Calculated properties

DySc<sub>2</sub>Bi (#63)
functional: r²SCAN
remark: 4f moments left out
largest atomic moment: 0.39 μB
magnetisation: 0.00 T
size of the spin polarisation at Fermi level: 0.00 %
lead of parallel spins over the best other order: -4 meV per magnetic atom

YMnIr (#62)
functional: r²SCAN+rVV10
largest atomic moment: 3.84 μB
magnetisation: 0.00 T
size of the spin polarisation at Fermi level: 0.00 %
lead of parallel spins over the best other order: -250 meV per magnetic atom

B20 manganese monogermanide
functional: r²SCAN
largest atomic moment: 3.21 μB
magnetisation: 0.00 T
size of the spin polarisation at Fermi level: 0.00 %
lead of parallel spins over the best other order: -20 meV per magnetic atom
experiment: ordered moment 1.81 μB (for Mn, in a model of a helix of constant moment, at 1.8 K, by neutron diffraction, on a powder), saturation moment per atom 0.95 μB (B20, in a saturating field, 5 K, approximate; field-induced technical saturation above about 13 T, helimagnet, magnetization curves)

NaCaGd2Y3O5Br2Cl4 (Cm)
functional: r²SCAN
largest atomic moment: 6.88 μB
magnetisation: 0.00 T
lead of parallel spins over the best other order: -13 meV per magnetic atom

Sc<sub>2</sub>V<sub>2</sub>O<sub>7</sub> (#227)
functional: r²SCAN+U
largest atomic moment: 0.82 μB
magnetisation: 0.20 T
lead of parallel spins over the best other order: 5 meV per magnetic atom

Sr<sub>16</sub>AuZr<sub>7</sub>O<sub>32</sub> (#2)
functional: r²SCAN0
remark: the magnetic order is undecided
largest atomic moment: 0.41 μB
magnetisation: 0.01 T

PaV<sub>2</sub>Si<sub>2</sub>C (#139)
functional: r²SCAN
largest atomic moment: 1.15 μB
magnetisation: 0.00 T
size of the spin polarisation at Fermi level: 0.00 %
lead of parallel spins over the best other order: -93 meV per magnetic atom

Mn<sub>2</sub>IrSi (#119)
functional: r²SCAN
largest atomic moment: 3.48 μB
magnetisation: 0.00 T
size of the spin polarisation at Fermi level: 0.00 %
lead of parallel spins over the best other order: -250.8 meV per magnetic atom

MgVCr<sub>2</sub>C<sub>2</sub> (#194)
functional: r²SCAN
largest atomic moment: 1.65 μB
magnetisation: 0.00 T
size of the spin polarisation at Fermi level: 0.00 %
lead of parallel spins over the best other order: -6 meV per magnetic atom

beta-sodium ferrite
functional: HSE06
largest atomic moment: 3.74 μB
magnetisation: 0.00 T
lead of parallel spins over the best other order: -282 meV per magnetic atom
experiment: ordered moment 4.2 μB (β, for Fe, 290 K); NaFeO2 (R-3m): saturation moment per atom 1.25 μB (in a saturating field, pulsed-field magnetization to 25 T)

FeRh3O8 (Immm)
functional: r²SCAN
remark: the magnetic order is undecided
largest atomic moment: 1.48 μB
magnetisation: 0.03 T
size of the spin polarisation at Fermi level: 18 %
lead of parallel spins over the best other order: 0.0 meV per magnetic atom

CoNi<sub>6</sub>Pd (#225)
functional: r²SCAN
largest atomic moment: 1.99 μB
magnetisation: 0.86 T
size of the spin polarisation at Fermi level: 70 %
lead of parallel spins over the best other order: 81 meV per magnetic atom

NiGeTeO<sub>6</sub> (#149)
functional: r²SCAN+U
largest atomic moment: 1.76 μB
magnetisation: 0.00 T
lead of parallel spins over the best other order: -6 meV per magnetic atom

Y<sub>2</sub>ScSi<sub>2</sub> (#62)
functional: r²SCAN
remark: the magnetic order is undecided
largest atomic moment: 0.15 μB
magnetisation: 0.09 T
size of the spin polarisation at Fermi level: 74 %

V<sub>4</sub>C<sub>3</sub>N (#221)
functional: r²SCAN
largest atomic moment: 0.61 μB
magnetisation: 0.00 T
size of the spin polarisation at Fermi level: 0.00 %
lead of parallel spins over the best other order: -20 meV per magnetic atom

L10 platinum manganese
functional: r²SCAN
largest atomic moment: 4.04 μB
magnetisation: 0.00 T
size of the spin polarisation at Fermi level: 0.00 %
lead of parallel spins over the best other order: -185 meV per magnetic atom
experiment: ordered moment 4.3 μB (powder, for Mn, 295 K, neutron diffraction)

MgRuO4 (P2/c)
functional: r²SCAN
largest atomic moment: 0.83 μB
magnetisation: 0.00 T
lead of parallel spins over the best other order: -53 meV per magnetic atom

Gd3Y5O12 (P1)
functional: r²SCAN
remark: the magnetic order is undecided
largest atomic moment: 6.85 μB
magnetisation: 0.27 T
lead of parallel spins over the best other order: -2 meV per magnetic atom

Cr6Ru (Fmmm)
functional: r²SCAN
largest atomic moment: 2.58 μB
magnetisation: 0.00 T
size of the spin polarisation at Fermi level: 0.00 %

orthorhombic Gd11BiAl20O48 (F222)
functional: r²SCAN
remark: the magnetic order is undecided
largest atomic moment: 6.87 μB
magnetisation: 0.09 T
lead of parallel spins over the best other order: -1 meV per magnetic atom

CoPd14Tl5BH4 (P4/m)
functional: r²SCAN
largest atomic moment: 1.24 μB
magnetisation: 0.00 T
size of the spin polarisation at Fermi level: 0.00 %
lead of parallel spins over the best other order: -79 meV per magnetic atom

Ti<sub>15</sub>CrCu<sub>8</sub>O<sub>4</sub> (#166)
functional: r²SCAN
largest atomic moment: 2.63 μB
magnetisation: 0.22 T
size of the spin polarisation at Fermi level: 14 %
lead of parallel spins over the best other order: 104 meV per magnetic atom

Sr<sub>3</sub>PbMn<sub>4</sub>O<sub>10</sub> (#31)
functional: r²SCAN+U
largest atomic moment: 3.22 μB
magnetisation: 0.00 T
lead of parallel spins over the best other order: -33 meV per magnetic atom

Fe2AlSi4 (Fmm2)
functional: r²SCAN
largest atomic moment: 0.79 μB
magnetisation: 0.00 T
size of the spin polarisation at Fermi level: 0.00 %
lead of parallel spins over the best other order: -7.3 meV per magnetic atom